Simulation summary

Q: What does r2SCAN give for V3Te (Pm-3n)?
A: The lowest optical phonon at the zone centre (negative if imaginary) is 119.4 cm⁻¹, the mean linear thermal expansion coefficient at 300 K is 8.385 10⁻⁶/K, the mean Grüneisen parameter at 300 K is 1.831, the heat capacity at constant pressure at 300 K is 93.36 J/(mol K) and the entropy at 298.15 K is 105.36 J/(mol K).

Q: What does r2SCAN give for ordered W0.5Mo2.5Al (P-4m2)?
A: The energy above hull is 5 meV/atom, the cohesive energy is 5.64 eV/atom, the states at Fermi level is 0.44 per eV per atom, the unenhanced Sommerfeld coefficient is 4.16 mJ/(mol K²), the density is 9.82 g/cm³ and the formation energy with spin-orbit coupling is -0.222 eV/atom.

Task: estimate the r2SCAN+rVV10 result for ordered Ba0.5Ca0.5Te2 (P4/nbm).
Answer: isochoric heat capacity (50 K) 41.4 J/(mol K), isochoric heat capacity (100 K) 62.1 J/(mol K), isochoric heat capacity (200 K) 71.1 J/(mol K), isochoric heat capacity (298 K) 73.2 J/(mol K), isochoric heat capacity (600 K) 74.4 J/(mol K) and isochoric heat capacity (1000 K) 74.7 J/(mol K)

Task: estimate the r2SCAN result for Ti4VNi3 (P4/mmm).
Answer: energy above hull 49 meV/atom, cohesive energy 4.93 eV/atom, states at Fermi level 1.12 per eV per atom, unenhanced Sommerfeld coefficient 21.12 mJ/(mol K²) and density 6.24 g/cm³

Task: estimate the PBEsol with the coupling to phonons result for TlBi2 (P6/mmm).
Answer: Sommerfeld coefficient γ 7.30 mJ/(mol K²)
Experiment gives it a Sommerfeld coefficient of 8.64 mJ/(mol K²) (below 4 K, by relaxation calorimetry, on a polycrystal).

Q: What does r2SCAN give for SrAu2In (P6_3/mmc)?
A: The energy above hull is 57 meV/atom, the cohesive energy is 3.40 eV/atom, the states at Fermi level is 0.41 per eV per atom, the unenhanced Sommerfeld coefficient is 3.88 mJ/(mol K²), the density is 9.99 g/cm³ and the formation energy with spin-orbit coupling is -0.642 eV/atom.

Task: estimate the r2SCAN result for Ba2Hf3O8 (C2/m).
Answer: vibrational entropy (50 K) 31 J/(mol K), vibrational entropy (100 K) 94 J/(mol K), vibrational entropy (200 K) 211 J/(mol K), vibrational entropy (298 K) 306 J/(mol K), vibrational entropy (600 K) 507 J/(mol K) and vibrational entropy (1000 K) 666 J/(mol K)

Q: What does r2SCAN+rVV10 give for Cu2GaTe3 (Cc)?
A: The energy above hull is 0.0 meV/atom, the cohesive energy is 3.37 eV/atom, the states at Fermi level is 0.40 per eV per atom, the unenhanced Sommerfeld coefficient is 5.58 mJ/(mol K²), the density is 6.16 g/cm³ and the formation energy with spin-orbit coupling is -0.234 eV/atom.